Calculated properties

davemaoite (CaSiO3) (Pm-3m), +1.5% biaxial strain parallel to (110); r2SCAN; mean atomic volume: 9.3 Å^3/atom [expt.: unstrained CaSiO3 (P-1): volume 13.23 Å³/atom (diffraction)]
NaMn16O32 (Pm); r2SCAN+U; mean atomic volume: 11.1 Å^3/atom
Ti2P2O9 (P21/c), +1.6% uniaxial strain along [010]; PBEsol; mean atomic volume: 15.7 Å^3/atom [expt.: unstrained Ti2P2O9 (P-1): volume 14.88 Å³/atom (diffraction)]
RbK(BH4)2 (R-3m); r2SCAN; mean atomic volume: 12.8 Å^3/atom
delta′-Ti2N (I41/amd), -1% biaxial strain parallel to (100); PET-OMAD-S (machine-learned potential); mean atomic volume: 12.2 Å^3/atom [expt.: unstrained Ti2N (I41/amd): volume 12.58 Å³/atom (diffraction)]
PbHg4S3Se2 (C2/m); PBEsol; mean atomic volume: 22.3 Å^3/atom
Tl2RuCl6 (I4/mmm); r2SCAN+rVV10; mean atomic volume: 25.1 Å^3/atom
YNiPdSi2 (I-4m2); r2SCAN; mean atomic volume: 15.9 Å^3/atom
Ag2FeSbC2O4F12 (Cm); r2SCAN+rVV10; mean atomic volume: 15.8 Å^3/atom
Ti3RuZn4 (P4/mmm); MACE-MPA-0 (machine-learned potential); mean atomic volume: 15.2 Å^3/atom
SrCaNi2O4 (I4/mmm); r2SCAN; mean atomic volume: 12.2 Å^3/atom
CaZnSi (Cmcm); PBEsol; mean atomic volume: 20.4 Å^3/atom
AcPt2Al (Pnma); r2SCAN; mean atomic volume: 21.9 Å^3/atom
Sc2ZnC (P63/mmc); r2SCAN; mean atomic volume: 17.0 Å^3/atom
Bi6Cu3S10I (Pnma); r2SCAN+rVV10; mean atomic volume: 23.6 Å^3/atom [expt.: volume 23.98 Å³/atom (296 K, diffraction)]
CsLiZnS2 (I-4m2); PBEsol; mean atomic volume: 22.3 Å^3/atom
BaTiAs2 (Cmcm); r2SCAN+rVV10; mean atomic volume: 26.1 Å^3/atom
NaFeCr2O8 (C2/m); r2SCAN; mean atomic volume: 13.3 Å^3/atom
HfZrSbAs (P3m1); PET-OMat-S (machine-learned potential); mean atomic volume: 22.3 Å^3/atom
LaSn (Cmcm); r2SCAN; mean atomic volume: 32.3 Å^3/atom
Sm3RhTe2 (C2/m); r2SCAN; mean atomic volume: 29.2 Å^3/atom
HgS (I-4m2); PET-OMat-S (machine-learned potential); mean atomic volume: 27.0 Å^3/atom [expt.: HgS (F-43m): volume 25.05 Å³/atom (diffraction)]
BiNbO4 (P-1), -1% biaxial strain parallel to (010); PBEsol; mean atomic volume: 13.3 Å^3/atom [expt.: unstrained BiNbO4 (P-1): volume 13.55 Å³/atom (diffraction)]
Cu12Ga3Si (P4/mmm); r2SCAN; mean atomic volume: 12.0 Å^3/atom
Na2CaHfTe4 (P2/m), pressurized to 6 GPa; r2SCAN; mean atomic volume: 26.6 Å^3/atom
MgTaVCoIr2Sb3 (Pna21); r2SCAN; mean atomic volume: 17.6 Å^3/atom
Ta5S8 (P63/mmc); r2SCAN; mean atomic volume: 18.4 Å^3/atom
CoAuAgSn2 (P3m1), ferromagnetically ordered; PBEsol; mean atomic volume: 18.6 Å^3/atom
Hf5Cd4Al (P4/mmm), +1% biaxial strain parallel to (001); PET-MAD-S 1.6 (machine-learned potential); mean atomic volume: 20.3 Å^3/atom
TmAu2 (I4/mmm); BLYP; mean atomic volume: 21.9 Å^3/atom [expt.: volume 19.69 Å³/atom (diffraction)]
YPdGa2Al4 (P4/mmm); r2SCAN; mean atomic volume: 18.1 Å^3/atom
Hf3ZrSeTe7 (Cm); r2SCAN+D3(BJ); mean atomic volume: 30.3 Å^3/atom